DFT results

* chrysoberyl (BeAl2O4): LDA bulk elastic modulus 238 GPa; vs lab value: bulk modulus 240 GPa (chrysoberyl, single crystal, 298 K, adiabatic)
* L21 LaCu2In: r²SCAN bulk elastic modulus 79 GPa
* C6H18B10O2 (P-1): r2SCAN+rVV10 bulk elastic modulus 11 GPa
* Zr3Al3N (Fd-3m): r²SCAN bulk elastic modulus 144 GPa
* UAsSe (P4/nmm): MACE-MPA-0 (machine-learned potential) bulk elastic modulus 82 GPa; vs lab value: bulk modulus 99 GPa
* Ta2TiSiC4 (P3m1): GGA-PBEsol bulk elastic modulus 201 GPa
* V3Cr4 (R3m): GGA-PBEsol bulk elastic modulus 245 GPa
* Ba3In4O9 (R-3): MACE-MPA-0 (machine-learned potential) bulk elastic modulus 103 GPa
* smithsonite (ZnCO3) (R-3c): BEEF-vdW, Reuss's bound, as under hydrostatic pressure bulk elastic modulus 101 GPa; vs lab value: bulk modulus 124 GPa (compression equation of state)
* AuNb2Te4 (P3m1): r2SCAN+rVV10 bulk elastic modulus 48 GPa
* La3Sb5O12 (I-43m): r²SCAN bulk elastic modulus 58 GPa
* Tl6W2TeO18 (P321): r2SCAN+rVV10 bulk elastic modulus 141 GPa
* MgAu2ZnGa (P3m1): r²SCAN bulk elastic modulus 94 GPa
* PtAg3 (I4/mmm), keeping the PtZn3 lattice: GGA-PBEsol bulk elastic modulus 344 GPa
* Y2C (R-3m): GGA-PBEsol bulk elastic modulus 63 GPa
* C4H5DyN2O7S (P21/c): r2SCAN+rVV10 bulk elastic modulus 43 GPa
* MnHPO3 (P21/c): r2SCAN+U bulk elastic modulus 60 GPa
* NaScSn2O6 (R3): GGA-PBEsol bulk elastic modulus 147 GPa
* Ni7Zn6Ge2 (Fd-3m): r²SCAN bulk elastic modulus 159 GPa
* Cd2O(SO4) (C2/c): r²SCAN bulk elastic modulus 74 GPa
* Co5Ni4Pt4 (I4/m): r²SCAN bulk elastic modulus 226 GPa
* Ni3Rh2B2 (C2/m): r²SCAN bulk elastic modulus 252 GPa
* Hf4Si2CP (P-3m1): GGA-PBEsol bulk elastic modulus 157 GPa
* PdAlCr4S8 (I-4m2): r²SCAN bulk elastic modulus 96 GPa